DFT results

According to r²SCAN, the gadolinium iridium germanide GdIrGe (Pnma) has an energy above the ground-state hull of 0.0 meV/atom, a cohesive energy (E_coh) of 5.95 eV per atom, a DOS at the Fermi level of 0.39 per eV per atom, a band-structure Sommerfeld coefficient γ_band of 2.76 mJ/(mol K²), a crystal density of 12.27 g/cm^3 and a formation enthalpy with spin-orbit coupling of -0.938 eV per atom. At the r²SCAN level, intermetallic LaNiCu (Pmma) shows an energy above the ground-state hull of 6 meV/atom, a cohesive energy (E_coh) of 4.39 eV per atom, a DOS at the Fermi level of 0.68 per eV per atom, a band-structure Sommerfeld coefficient γ_band of 4.80 mJ/(mol K²) and a crystal density of 7.27 g/cm^3. At the r²SCAN level, SrPd3Ag2 (P6/mmm) shows an energy above the ground-state hull of 16 meV/atom, a cohesive energy (E_coh) of 3.67 eV per atom, a DOS at the Fermi level of 0.35 per eV per atom, a band-structure Sommerfeld coefficient γ_band of 4.92 mJ/(mol K²) and a crystal density of 8.79 g/cm^3. At the r²SCAN level, the terbium nickel arsenide TbNi₄As₂ (P4₂/mnm) shows an energy above the ground-state hull of 9 meV/atom, a DOS at the Fermi level of 0.73 per eV per atom, a band-structure Sommerfeld coefficient γ_band of 12.11 mJ/(mol K²) and a crystal density of 9.28 g/cm^3. In the lab, BaPd2As2 (P4/mmm) shows a Sommerfeld coefficient of 4.79 mJ/(mol K²) (from 0.45 to 5 K, from the heat capacity, on a single crystal). At the r²SCAN level, CeMg2Si2-type BaPd₂As₂ shows an energy above the ground-state hull of 0.0 meV/atom, a cohesive energy (E_coh) of 4.05 eV per atom, a DOS at the Fermi level of 0.25 per eV per atom, a band-structure Sommerfeld coefficient γ_band of 3.00 mJ/(mol K²) and a crystal density of 7.45 g/cm^3. According to r²SCAN, intermetallic AgAu₂Zn₆ (C2/m) has an energy above the ground-state hull of 51 meV/atom, a cohesive energy (E_coh) of 2.17 eV per atom, a DOS at the Fermi level of 0.22 per eV per atom, a band-structure Sommerfeld coefficient γ_band of 4.77 mJ/(mol K²), a crystal density of 10.87 g/cm^3 and a formation enthalpy with spin-orbit coupling of -0.119 eV per atom. At the r²SCAN level, the calcium palladium phosphide Ca₂Pd₆P₃ (P6̄2m) shows an energy above the ground-state hull of 14 meV/atom, a cohesive energy (E_coh) of 4.40 eV per atom, a DOS at the Fermi level of 0.24 per eV per atom, a band-structure Sommerfeld coefficient γ_band of 6.3 mJ/(mol K²) and a crystal density of 7.12 g/cm^3. At the r²SCAN level, intermetallic Rh₂PdPt (P4mm) shows an energy above the ground-state hull of 25 meV/atom, a cohesive energy (E_coh) of 5.17 eV per atom, a DOS at the Fermi level of 1.50 per eV per atom, a band-structure Sommerfeld coefficient γ_band of 14.20 mJ/(mol K²), a crystal density of 14.61 g/cm^3 and a formation enthalpy with spin-orbit coupling of -0.001 eV per atom. At the r²SCAN level, intermetallic Sc₄Rh₂Zn (R3̄m) shows an energy above the ground-state hull of 62 meV/atom, a cohesive energy (E_coh) of 4.74 eV per atom, a DOS at the Fermi level of 0.69 per eV per atom, a band-structure Sommerfeld coefficient γ_band of 11.41 mJ/(mol K²) and a crystal density of 5.62 g/cm^3. At the r²SCAN level, intermetallic HfZr₂Pt₂ (P4/mbm) shows an energy above the ground-state hull of 69 meV/atom, a cohesive energy (E_coh) of 6.74 eV per atom, a DOS at the Fermi level of 1.05 per eV per atom, a band-structure Sommerfeld coefficient γ_band of 12.30 mJ/(mol K²), a crystal density of 12.63 g/cm^3 and a formation enthalpy with spin-orbit coupling of -0.922 eV per atom. At the r²SCAN level, La2Ta2O5Se2 (I4/mmm) shows an energy above the ground-state hull of 125 meV/atom, a cohesive energy (E_coh) of 6.72 eV per atom, a DOS at the Fermi level of 0.28 per eV per atom, a band-structure Sommerfeld coefficient γ_band of 7.4 mJ/(mol K²), a crystal density of 7.44 g/cm^3 and a formation enthalpy with spin-orbit coupling of -2.813 eV per atom. At the r²SCAN level, D019 Mg₃Cd shows an energy above the ground-state hull of 0.0 meV/atom, a cohesive energy (E_coh) of 1.63 eV per atom, a DOS at the Fermi level of 0.28 per eV per atom, a band-structure Sommerfeld coefficient γ_band of 2.64 mJ/(mol K²) and a crystal density of 3.60 g/cm^3.